Calculated properties

Crystal, Symmetry, System, Method, Remark, Result, measured
BaGeO3, P212121, at 300 K, DFT (r2SCAN), -, a-axis phonon thermal conductivity κ_ph 2.0 W/(m·K); κ_lat (b axis) 1.4 W/(m·K); lattice thermal conductivity along [001] 1.1 W/(m·K), -
intermetallic Ag₇Au₂In₂Sn, Imm2, -, DFT (r2SCAN), -, Ag-4d N(E_F) per eV per Ag atom 0.044; Au-5d N(E_F) per eV per Au atom 0.065; In-5s N(E_F) per eV per In atom 0.11; In-5p N(E_F) per eV per In atom 0.45; Sn-5s N(E_F) per eV per Sn atom 0.060; Sn-5p N(E_F) per eV per Sn atom 0.46, -
Mg4Co5Te3O18, C2/c, -, hybrid DFT (HSE06), -, calculated band gap E_g 3.17 eV, -
Ca2Pd4Sb3, Cmce, -, DFT (r2SCAN), -, zz component of the Ca electric-field-gradient tensor in its principal axis system 1.31 ×10²¹ V/m²; EFG asymmetry (Ca) 0.64; Ca quadrupolar coupling constant C_Q (absolute value) 1.29 MHz; highest zero-field quadrupole resonance frequency of the Ca nuclei 0.264 MHz, -
intermetallic MnPd₂Au, P4/mmm, -, DFT (r2SCAN), -, electronic density of states N(E_F) with SO coupling 0.33 per eV per atom, -
KCu2IBrCl, P21/m, -, hybrid DFT (HSE06), -, calculated minimum direct band gap 3.41 eV; calculated band gap with SOC 3.32 eV; calculated min. direct gap (incl. SOC) 3.32 eV, -
intermetallic Li₃Ir₃In₂, P4̄m2, -, r2SCAN+rVV10, -, average volume per atom 14.8 A^3/atom, -
HBO₂, Pna2₁, -, DFT (r2SCAN), -, average volume per atom 6.9 A^3/atom, HBO2 (P21/c): volume = 8.88 Å³/atom (diffraction)
I-42d AgAlS2(103) on I-42d CuGaSe2(103), -, -, r2SCAN+rVV10 with HSE06 band edges, not checked against measurements, valence band lineup (AgAlS₂ measured from CuGaSe₂) -1.28 eV; conduction band lineup (AgAlS₂ measured from CuGaSe₂) 0.55 eV, -
ZnRb₂GeCl₆, R3̄, -, r2SCAN+rVV10 shifted to the HSE06 gap, -, n_∞ 1.97; electronic part of the relative permittivity (ε_el) 3.89; RI at 589 nm 2.06; Δn (long-wavelength limit) 0.003; double refraction for 589 nm light 0.003; Abbe number 13, -
intermetallic Sc₄Ni₂Zn, R3̄m, -, DFT (r2SCAN), -, K_0 86 GPa, -
Au₂BaSiSeS₃, P1, -, DFT (r2SCAN), signs depend on the cell's orientation, SHG coefficient d13 8.71 pm/V; SHG coefficient d12 -7.64 pm/V; SHG coefficient d33 -3.46 pm/V; SHG coefficient d32 3.16 pm/V; SHG coefficient d16 -2.38 pm/V; SHG coefficient d23 -1.26 pm/V, -
TaLaON₂, P2₁/c, -, r2SCAN + SOC, -, spin splitting of the valence band 0.00 meV; k-linear spin-splitting coefficient of the valence band 0.00 eV Å; SOC-induced conduction-band spin splitting 0.00 meV; CB spin-splitting coefficient α 0.00 eV Å, -
CaB₂GeO₆, R3̄, "In replacing Ge, 1 out of 4", DFT (r2SCAN), -, unit cell dimension a 4.755 angstrom; c 15.91 angstrom; ⟨d⟩ from the doped site to its 6 NNs 2.116 angstrom; volumetric strain based on volume per atom 3.829 %, -
Zr₃SeTe₅, P3m1, -, HSE06+D3(BJ), -, lowest ω_opt(Γ) (< 0 if imaginary) 28.78 1/cm, -
intermetallic Mg₆In₂Al, C2/c, -, DFT (r2SCAN), -, zz component of the In electric-field-gradient tensor in its principal axis system -4.25 ×10²¹ V/m²; EFG asymmetry (In) 0.96; In quadrupolar coupling constant C_Q (absolute value) 79.3 MHz; highest zero-field quadrupole resonance frequency of the In nuclei 12.2 MHz; zz component of the Al electric-field-gradient tensor in its principal axis system -0.67 ×10²¹ V/m²; EFG asymmetry (Al) 0.40, -